- In₃O₃(BO₃) [R3]: r2SCAN, averaged at 300 K mean hole mass 2.67 mₑ
- LuZrNS [R3m]: GGA-PBE bulk modulus 149 GPa
- CdIn₂SiP₄ [I4̄2m]: r²SCAN static permittivity 12.6
- Ga₄SeS₅ [P1]: r2SCAN+rVV10 volume 22.0 Å³/atom
- Mo3P5 [P-6m2]: r²SCAN net moment 0.00 μB/atom
- KAg2As [Pmmn]: r²SCAN density 5.35 g/cm³, energy above competing phases 139 meV/atom, states at Fermi level 0.04 per eV per atom
- CuPd₃ [Pm3̄m]: GGA-PBEsol bulk modulus 195 GPa
- Na₄Bi₂HgO₈ [P1̄]: r²SCAN density 6.42 g/cm³, energy above competing phases 28 meV/atom, cohesive energy 3.40 eV/atom
- Si, doped with 10^19.23 cm⁻³ B, grown at 900 °C: VASP (PBEsol with hybrid band edges) log10 of the holes per cm³ 19.23, acceptor level 0.0274 eV, log10 of the solubility per cm³ 19.36, supersaturation -0.0562 eV
- ThMn₂Ge₂ [I4/mmm]: r2SCAN, from the Fermi surface mean plasma frequency 2.30 eV
- potassium hexafluoronickelate(IV) [Fm3̄m]: r2SCAN+rVV10 density 3.33 g/cm³, cohesive energy 3.87 eV/atom
- β-magnesium silicide, +1% uniaxial strain along [111]: PET-OMAD-S (machine-learned potential) energy relative to the unstrained cell 0.635 meV/atom, uniaxial stress, positive in tension 0.958 GPa
- LuHgSn [F-43m]: LDA lowest optical phonon at the zone centre (negative if imaginary) 109.5 cm⁻¹
- MgH2 [I41/amd]: HSE net moment 0.00 μB/atom
- NaCl-type strontium selenide: GGA-PBE longitudinal speed of sound in a polycrystal 4.179 km/s, transverse speed of sound in a polycrystal 2.474 km/s, elastic Debye temperature 259.2 K
- BBO [Pbcn]: r²SCAN (remark: without LO-TO splitting) top optical phonon 1560 cm-1
- LiB3O5 [I-42d]: r2SCAN+rVV10 volume 12.7 Å³/atom; vs measured: LiB3O5 (Pna21): volume 9.06 Å³/atom (298 K, diffraction)
- Hg₂OCl [C2/c]: GGA-PBE density 8.58 g/cm³, energy above competing phases 25 meV/atom, cohesive energy 1.65 eV/atom; vs measured: density 9.31 g/cm³ (terlinguaite, X-ray)
- TmNi₂Si₂ [I4/mmm]: GGA-PBE (remark: 4f levels left out) calculated band gap 0.00 eV
- bismuth oxide [P3̄m1]: r2SCAN, of the electrons alone, at long wavelengths refractive index 2.770, birefringence 0.031; vs measured: Bi2O3 (cubic): refractive index 2.42 (at 589 nm)
- TiNbCP [P4/mmm]: GGA-PBE elastic constant C33 433.7 GPa, elastic constant C44 88.00 GPa, Poisson's ratio (Hill average) 0.240, longitudinal speed of sound in a polycrystal 7.979 km/s, transverse speed of sound in a polycrystal 4.668 km/s, elastic Debye temperature 649.2 K
- AcCuSn [P42mc]: r²SCAN bulk modulus 67 GPa
- Hf₄Se₃S₅ [Cm], 2D sheet, 3 layers: PBE+D3(BJ) (remark: doubtful) cleavage energy 0.47 J/m2
- TiP-type HfAs: r²SCAN density 10.65 g/cm³, energy above competing phases -192 meV/atom, cohesive energy 5.77 eV/atom, states at Fermi level 0.29 per eV per atom
- LuAu₂ [I4/mmm]: GGA-PBE density 15.50 g/cm³, energy above competing phases -95 meV/atom, cohesive energy 4.28 eV/atom, states at Fermi level 0.33 per eV per atom
- Mo₂SSe₂Te [P3̄m1]: PBE+D3(BJ) lattice constant a 3.296 Å, lattice constant c 25.66 Å
- As₂Se₂S, 2D sheet: GGA-PBEsol ionization energy 5.41 eV
- BaFeO₂F [P4/mmm]: r²SCAN holes' distance to the next band at their edge 1.37 eV, electrons' least distance to the next band, among the states near their edge 0.00 eV, holes' least distance to the next band, among the states near their edge 1.12 eV
- CeMgW₂B₈ [Amm2]: r²SCAN net moment 0.00 μB/atom
- HfZrNi [Fmmm]: r²SCAN mean absorption of a small sphere in water from 700 to 1350 nm 3.6 μm² per μm³, mean absorption of a small sphere in water from 400 to 700 nm 16.1 μm² per μm³
- LaYB4 [P6/mmm]: r²SCAN net moment 0.00 μB/atom
- K3Cu4Se4 [P-6m2]: r2SCAN+rVV10 width of the clear window above the lowest plasmon 1.38 eV, width of the hyperbolic range of photon energy 0.98 eV, chroma C* 13, lightness L* 39, redness a* -3, yellowness b* -13